{"formula": "Ti4CN2", "sg": "I4/mmm", "xc": "PBEsol", "lowest optical phonon frequency at Γ (imaginary shown as negative) [cm^-1]": 239.2}
{"formula": "Ta-Ru-Co compound TaRuCo₂", "sg": "P4/mmm, No. 123", "xc": "SevenNet-l3i5 (machine-learned potential)", "lowest optical phonon frequency at Γ (imaginary shown as negative) [cm^-1]": 66.48}
{"formula": "Ru-Ir-Cu-Pt compound RuIrCuPt", "sg": "P4mm, No. 99", "xc": "PET-OMat-S (machine-learned potential)", "lowest optical phonon frequency at Γ (imaginary shown as negative) [cm^-1]": 91.91}
{"formula": "AlInSe2", "sg": "I4/mcm", "xc": "PBEsol", "lowest optical phonon frequency at Γ (imaginary shown as negative) [cm^-1]": -107.8}
{"formula": "β1-Cu3Al", "sg": "Fm-3m", "case": "+0.8% biaxial strain in the (001) plane", "xc": "PBEsol", "lowest optical phonon frequency at Γ (imaginary shown as negative) [cm^-1]": 159.8}
{"formula": "CoNiSn8", "sg": "C222", "xc": "MACE-MPA-0 (machine-learned potential)", "lowest optical phonon frequency at Γ (imaginary shown as negative) [cm^-1]": 41.52}
{"formula": "rhombohedral perovskite LaAlO₃", "case": "at 1.5 GPa", "xc": "PBEsol", "lowest optical phonon frequency at Γ (imaginary shown as negative) [cm^-1]": 28.43, "mean κ_lat (T = 300 K) [W m-1 K-1]": 8.257, "lattice thermal conductivity perpendicular to the c axis at 300 K [W m-1 K-1]": 7.559, "c-axis κ_lat at 300 K [W m-1 K-1]": 9.653, "lattice thermal conductivity (κxx + κyy + κzz)/3 at 300 K with one isotope per element [W m-1 K-1]": 8.265, "expt.": "LaAlO3 (R-3c) at ambient pressure: thermal conductivity = 0.32 W/(cm K) (single crystal, substrate at superconducting YBCO bolometer operating temperature), thermal conductivity = 9 W/(m K) (295 K)"}
{"formula": "lithium zinc nitride (LiZnN)", "sg": "F4̄3m, No. 216", "case": "at 5 GPa", "xc": "LDA", "lowest optical phonon frequency at Γ (imaginary shown as negative) [cm^-1]": 378.7}
{"formula": "trigonal Te", "case": "(0001) biaxial strain, ε∥ = +1.5%, ε⊥ = 0", "xc": "SevenNet-l3i5+D3(BJ) (machine-learned potential)", "lowest optical phonon frequency at Γ (imaginary shown as negative) [cm^-1]": 60.97}
{"formula": "rhombohedral Al4C3", "sg": "R-3m", "case": "+1.5% uniaxial strain along [0001]", "xc": "PBEsol", "lowest optical phonon frequency at Γ (imaginary shown as negative) [cm^-1]": 166.4, "mean κ_lat (T = 300 K) [W m-1 K-1]": 24.73, "lattice thermal conductivity perpendicular to the c axis at 300 K [W m-1 K-1]": 25.80, "c-axis κ_lat at 300 K [W m-1 K-1]": 22.60, "lattice thermal conductivity (κxx + κyy + κzz)/3 at 300 K with one isotope per element [W m-1 K-1]": 24.79}
{"formula": "ordered MoAs₀.₅P₀.₅", "sg": "P6̄m2, No. 187", "xc": "PBEsol", "lowest optical phonon frequency at Γ (imaginary shown as negative) [cm^-1]": 194.0, "phonon-limited in-plane resistivity ρab at 300 K [μΩ cm]": 14.55, "ρc (phonon-limited, 300 K) [μΩ cm]": 9.682, "electron-phonon mass enhancement parameter λ": 0.274, "mean free path of electrons at 300 K [nm]": 9.245}
{"formula": "titanium tungsten nitride (TiWN)", "sg": "P3m1, No. 156", "xc": "PBEsol", "lowest optical phonon frequency at Γ (imaginary shown as negative) [cm^-1]": 179.8}
{"formula": "rosiaite-type PbSb₂O₆", "xc": "PBEsol", "lowest optical phonon frequency at Γ (imaginary shown as negative) [cm^-1]": 76.00, "mean κ_lat (T = 300 K) [W m-1 K-1]": 5.277, "lattice thermal conductivity perpendicular to the c axis at 300 K [W m-1 K-1]": 6.725, "c-axis κ_lat at 300 K [W m-1 K-1]": 2.380, "lattice thermal conductivity (κxx + κyy + κzz)/3 at 300 K with one isotope per element [W m-1 K-1]": 5.301}
{"formula": "hafnium tantalum carbide (HfTa₂C₃)", "sg": "I4/mmm, No. 139", "xc": "r²SCAN", "lowest optical phonon frequency at Γ (imaginary shown as negative) [cm^-1]": 139.4}
{"formula": "Ti-Cu-Pt compound TiCu₂Pt", "sg": "Fm3̄m, No. 225", "xc": "PET-OMAD-S (machine-learned potential)", "lowest optical phonon frequency at Γ (imaginary shown as negative) [cm^-1]": 163.0}
{"formula": "ordered Hf₀.₅Ti₀.₅NbN₂", "sg": "Pmm2, No. 25", "xc": "MACE-MPA-0 (machine-learned potential)", "lowest optical phonon frequency at Γ (imaginary shown as negative) [cm^-1]": 124.8}
{"formula": "ordered ZnS₀.₅Se₀.₅", "sg": "P3m1, No. 156", "case": "ε_biax = -0.8% in the (0001) plane", "xc": "Stillinger-Weber (force field)", "lowest optical phonon frequency at Γ (imaginary shown as negative) [cm^-1]": 97.99}
{"formula": "hcp Cd", "xc": "PBE+D4", "lowest optical phonon frequency at Γ (imaginary shown as negative) [cm^-1]": 41.88}
{"formula": "zinc-blende ZnS", "case": "ε_biax = +1.5% in the (001) plane", "xc": "PBEsol", "lowest optical phonon frequency at Γ (imaginary shown as negative) [cm^-1]": 271.9, "mean κ_lat (T = 300 K) [W m-1 K-1]": 39.79, "lattice thermal conductivity perpendicular to the c axis at 300 K [W m-1 K-1]": 40.39, "c-axis κ_lat at 300 K [W m-1 K-1]": 38.58, "lattice thermal conductivity (κxx + κyy + κzz)/3 at 300 K with one isotope per element [W m-1 K-1]": 45.26, "expt.": "unstrained ZnS (F-43m): thermal conductivity = 27 W/(m K) (m-ZnS grade); unstrained ZnS (cubic, F-43m): thermal conductivity = 0.27 W/(cm K) (300 K)"}
{"formula": "sodium magnesium germanide (NaMgGe)", "sg": "P4/nmm, No. 129", "xc": "r²SCAN", "lowest optical phonon frequency at Γ (imaginary shown as negative) [cm^-1]": 102.0}
{"formula": "ordered Sc₀.₂₅Ga₀.₂₅Al₀.₅N", "sg": "P4̄2m, No. 111", "case": "ε_biax = +3.6% in the (001) plane", "xc": "PBEsol", "lowest optical phonon frequency at Γ (imaginary shown as negative) [cm^-1]": 197.9}
{"formula": "Sr-Al compound SrAl₂", "sg": "Fd3̄m, No. 227", "case": "cell parameters taken from LaAl₂", "xc": "PET-OMAD-S (machine-learned potential)", "lowest optical phonon frequency at Γ (imaginary shown as negative) [cm^-1]": 138.3}
{"formula": "tantalum telluride (TaTe₄)", "sg": "P4/mcc, No. 124", "case": "ε_biax = -1.2% in the (001) plane", "xc": "PBEsol", "remark": "doubtful", "lowest optical phonon frequency at Γ (imaginary shown as negative) [cm^-1]": -108.2}
{"formula": "B₂AlSb₃", "sg": "I4̄m2, No. 119", "xc": "PBEsol", "lowest optical phonon frequency at Γ (imaginary shown as negative) [cm^-1]": 58.95, "mean κ_lat (T = 300 K) [W m-1 K-1]": 42.71, "lattice thermal conductivity perpendicular to the c axis at 300 K [W m-1 K-1]": 50.89, "lattice thermal conductivity (κxx + κyy + κzz)/3 at 300 K with one isotope per element [W m-1 K-1]": 45.13}